Calculated properties

MgScPt in Cmcm, -1.5% biaxial strain in the (001) plane by DFT-r2SCAN => volume 18.4 Å³ per atom
Ta4AlC3 MAX phase by PBE0 => volume 12.6 Å³ per atom; vs measured: volume 12.64 Å³/atom (293 K, diffraction)
cubic EuPt4Ag in F-43m by DFT-HSE06 (remark: not the ground state) => volume 18.3 Å³ per atom
tetragonal Ni6SnTeSe in I4mm by DFT-PBEsol => volume 14.1 Å³ per atom
orthorhombic LaCr2B6 in Immm by DFT-r2SCAN => volume 9.7 Å³ per atom
rhombohedral Zr5Ge2Te4 in R-3m by r²SCAN+D4 => volume 24.6 Å³ per atom
monoclinic boron carbide (B4C) in Cm by DFT-HSE06 => volume 7.2 Å³ per atom
rhombohedral MgSn(SO4)3 in R3c by DFT-r2SCAN => volume 13.9 Å³ per atom
orthorhombic Mo2RhPt in Pmmm by DFT-HSE06 => volume 14.6 Å³ per atom
monoclinic Ti4CO5 in C2/m by DFT-r2SCAN => volume 10.8 Å³ per atom
tetragonal diplatinum silicide by SCAN => volume 15.0 Å³ per atom; vs measured: volume 15.49 Å³/atom (diffraction)
rhombohedral NdHfAl2 in R3m by DFT-r2SCAN => volume 21.4 Å³ per atom
tetragonal Co2PdFe4 in I4mm by MACE-MPA-0 (machine-learned potential) => volume 12.4 Å³ per atom
Sr2UO2N2 in I4/mmm by DFT-r2SCAN => volume 16.6 Å³ per atom
tetragonal lanthanum disilicide (LaSi2) in P4_2/mmc by DFT-r2SCAN => volume 21.8 Å³ per atom
triclinic TaPo2Cl6 in P-1 by r²SCAN+rVV10 => volume 28.8 Å³ per atom
NdSb2O4Cl in P4/mmm by MACE-MPA-0 (machine-learned potential) => volume 16.5 Å³ per atom
rhombohedral Rb4Pu3ZrS8 in R-3m by r²SCAN+rVV10 => volume 27.2 Å³ per atom
tetragonal Pb3S in P4/nmm, without spin polarization by r²SCAN+rVV10 => volume 28.8 Å³ per atom
orthorhombic CaMgTi2O6 in Pmn2_1 by DFT-PBEsol => volume 10.4 Å³ per atom
tetragonal BaMgAsBr in P4/nmm by DFT-PBEsol => volume 28.3 Å³ per atom
hexagonal HoTa3O6 in P6_322 by DFT-r2SCAN => volume 12.6 Å³ per atom
ScMo6As2Se6 in R-3 by DFT-r2SCAN => volume 19.9 Å³ per atom
orthorhombic SrAg2GaSn in Imm2 by DFT-r2SCAN => volume 23.5 Å³ per atom